Calculated properties

formula & space group & experimental value & method & result \\
\hline
ZnInAlS4 & I-4, tetragonal & - & r2SCAN & shear modulus 26.1 GPa; Young's modulus 65.7 GPa; Poisson ratio 0.26; density 3.55 g/cm³; hydrostatic bulk modulus 45.4 GPa; universal anisotropy index 1.2 \\
Ta4VS8 & P6_3/mmc, hexagonal & - & r2SCAN & shear modulus 68.8 GPa; Young's modulus 164 GPa; Poisson ratio 0.20; density 7.29 g/cm³; hydrostatic bulk modulus 86.2 GPa; universal anisotropy index 0.33 \\
SrSiO3 & P-1 & SrSiO3 (Pm-3m): bulk modulus 211 GPa (diamond-anvil cell P-V data); SrSiO3 (hexagonal SrSiO3): density 3.65 g/cm³ (single crystal) & r2SCAN & shear modulus 36.0 GPa; Young's modulus 92.9 GPa; Poisson ratio 0.29; density 3.84 g/cm³; hydrostatic bulk modulus 71.2 GPa; universal anisotropy index 1.2 \\
SrCa2Au3 & P4/mmm, tetragonal & - & r2SCAN & shear modulus 21.2 GPa; Young's modulus 55.8 GPa; Poisson ratio 0.32; density 8.48 g/cm³; hydrostatic bulk modulus 51.4 GPa; universal anisotropy index 0.02 \\
Pd3Pt4Al2 & C2/m, monoclinic & - & r2SCAN & shear modulus 54.1 GPa; Young's modulus 150 GPa; Poisson ratio 0.39; density 14.4 g/cm³; hydrostatic bulk modulus 217 GPa; universal anisotropy index 2.0 \\
HoNi2Ge2 & I4/mmm & - & r2SCAN & shear modulus 54.1 GPa; Young's modulus 143 GPa; Poisson ratio 0.32; density 9.04 g/cm³; hydrostatic bulk modulus 133 GPa; universal anisotropy index 0.20 \\
Y2GeBr2 & R-3m & - & r2SCAN+rVV10 & shear modulus 18.1 GPa; Young's modulus 45.1 GPa; Poisson ratio 0.25; density 4.75 g/cm³; hydrostatic bulk modulus 26.2 GPa; universal anisotropy index 2.3 \\
SrPtZn2 & Pnma, orthorhombic & - & r2SCAN & shear modulus 26.8 GPa; Young's modulus 72.3 GPa; Poisson ratio 0.35; density 8.41 g/cm³; hydrostatic bulk modulus 78.5 GPa; universal anisotropy index 0.42 \\
ScIrPt2 & P4/mmm & - & r2SCAN & shear modulus 127 GPa; Young's modulus 323 GPa; Poisson ratio 0.27; density 16.9 g/cm³; hydrostatic bulk modulus 236 GPa; universal anisotropy index 0.31 \\
Ag6NiBr12 & R-3, rhombohedral & - & r2SCAN+U+rVV10 & shear modulus 10.3 GPa; Young's modulus 28.4 GPa; Poisson ratio 0.37; density 5.57 g/cm³; hydrostatic bulk modulus 35.6 GPa; universal anisotropy index 0.46 \\
cubic PbTiO3 & - & PbTiO3 (P4mm): Young's modulus 81 GPa (298 K) & r2SCAN & shear modulus 103 GPa; Young's modulus 263 GPa \\
Al2Se3 & R-3c, rhombohedral & - & r2SCAN & shear modulus 45 GPa; Young's modulus 114 GPa \\
C11H18N4S3 & P2_1, monoclinic & - & r2SCAN+rVV10 & shear modulus 5.3 GPa; Young's modulus 13.8 GPa; Poisson ratio 0.29; density 1.48 g/cm³; hydrostatic bulk modulus 10.8 GPa; universal anisotropy index 1.3 \\
HfNbN & P4/nmm, tetragonal & - & r2SCAN & shear modulus 119 GPa; Young's modulus 302 GPa; Poisson ratio 0.27; density 11.2 g/cm³; hydrostatic bulk modulus 219 GPa; universal anisotropy index 0.05 \\
YZrPb & P4/nmm, tetragonal & - & r2SCAN & shear modulus 36 GPa; Young's modulus 94 GPa \\
MgGaAlO4 & P4_122, tetragonal & - & r2SCAN & shear modulus 117 GPa; Young's modulus 294 GPa; Poisson ratio 0.26; density 4.55 g/cm³; hydrostatic bulk modulus 206 GPa; universal anisotropy index 0.51 \\
Sc3RhO6 & R-3, rhombohedral & - & r2SCAN & shear modulus 72.5 GPa; Young's modulus 193 GPa; Poisson ratio 0.33; density 4.77 g/cm³; hydrostatic bulk modulus 194 GPa; universal anisotropy index 0.16 \\
YNb2Ga4 & I4/mmm, tetragonal & - & r2SCAN & shear modulus 75.4 GPa; Young's modulus 189 GPa; Poisson ratio 0.25; density 7.32 g/cm³; hydrostatic bulk modulus 126 GPa; universal anisotropy index 0.39 \\
Co7Ni2 & Cmcm, orthorhombic & - & r2SCAN & shear modulus 95 GPa; Young's modulus 250 GPa \\
LaRhPdGe2 & P4/nmm, tetragonal & - & r2SCAN & shear modulus 53 GPa; Young's modulus 140 GPa \\
Ca2NiRh4As3 & P-4m2, tetragonal & - & r2SCAN & shear modulus 42.2 GPa; Young's modulus 115 GPa; Poisson ratio 0.36; density 7.46 g/cm³; hydrostatic bulk modulus 135 GPa; universal anisotropy index 0.12 \\
Cs2MnSnTe4 & Fddd, orthorhombic & - & r2SCAN+rVV10 & shear modulus 6.0 GPa; Young's modulus 15.6 GPa; Poisson ratio 0.31; density 4.81 g/cm³; hydrostatic bulk modulus 13.2 GPa; universal anisotropy index 0.92 \\
Y2PtAg & Amm2 & - & r2SCAN & shear modulus 27.3 GPa; Young's modulus 74.3 GPa; Poisson ratio 0.36; density 8.59 g/cm³; hydrostatic bulk modulus 88.1 GPa; universal anisotropy index 0.43 \\
ScAg8 & I4/mmm, tetragonal & - & r2SCAN & shear modulus 26.5 GPa; Young's modulus 73.1 GPa; Poisson ratio 0.38; density 9.46 g/cm³; hydrostatic bulk modulus 99.7 GPa; universal anisotropy index 2.0 \\